Rb2Ag2ZrS4 [C222], element: Rb
functional: a learned potential, harmonic, at constant volume, on a structure that the potential relaxed and DFT didn't
harmonic heat capacity at 298 K by a learned potential: 209.7 J/(mol K)

Cl2 O5 Y4 [R-3m]
functional: PET-MAD, harmonic, at constant volume, on a structure that the potential relaxed and DFT didn't
harmonic heat capacity at 298 K by a learned potential: 230 J/(mol K)

ordered Ba₂Cd₀.₅Zn₀.₅P₂ [Cm]
functional: a learned potential, harmonic, at constant volume, on a structure that the potential relaxed and DFT didn't
harmonic heat capacity at 298 K by a learned potential: 118.5 J/(mol K)

As1 Cl3 Sr3 [Pm-3m], element: Sr
functional: a learned potential, harmonic, at constant volume, on a structure that the potential relaxed and DFT didn't
harmonic heat capacity at 298 K by a learned potential: 168.7 J/(mol K)

LiBeN [P21/c]
functional: a learned potential, harmonic, at constant volume, on a structure that the potential relaxed and DFT didn't
harmonic heat capacity at 298 K by a learned potential: 43.8 J/(mol K)

K1 La1 O3 Sr1 [Imm2]
functional: a learned potential, harmonic, at constant volume, on a structure that the potential relaxed and DFT didn't
harmonic heat capacity at 298 K by a learned potential: 133.2 J/(mol K)

Pb1 S1 [Pnma]
functional: a learned potential, harmonic, at constant volume, on a structure that the potential relaxed and DFT didn't
harmonic heat capacity at 298 K by a learned potential: 47.8 J/(mol K)
experiment: Pb1 S1 (Fm-3m): heat capacity = 49.5 J/(mol K) (298.15 K, evaluated compilation)

As3 Rh1 Si3 [Cm], element: Si
functional: a learned potential, harmonic, at constant volume, on a structure that the potential relaxed and DFT didn't
harmonic heat capacity at 298 K by a learned potential: 149.8 J/(mol K)